Laboratory data

When Li (bcc, Im-3m, 2 atoms per cell) is measured, the volume of the unit cell is 42 Å³. Researchers measured Dy4RhIn (F-43m, Z = 16, X-ray diffraction) and found that its volume of the unit cell is 2480 Å³. When Bi (R-3m, hexagonal axes, 6 atoms per cell, powder XRD) is measured, the volume of the unit cell is 212 Å³. Researchers measured ReO3 (P6322, 8 atoms per cell, powder X-ray diffraction) and found that its volume of the unit cell is 91 Å³. Researchers measured Bi (hexagonal axes, R-3m, hexagonal axes, 6 atoms per cell, polycrystal, phase in warm-pressed Si-Pb-Bi compact, X-ray diffraction) and found that its volume of the unit cell is 212 Å³. Researchers measured SiU3 (SiU3 type, I4/mcm, 16 atoms per cell) and found that its volume of the unit cell is 316 Å³. When AgCrSe2 (layered R3m, ordered Ag, R3m, hexagonal axes, 12 atoms per cell, powder, 300 K, hexagonal setting, X-ray diffraction) is measured, the volume of the unit cell is 250 Å³. When Hf (P63/mmc, 2 atoms per cell) is measured, the volume of the unit cell is 45 Å³.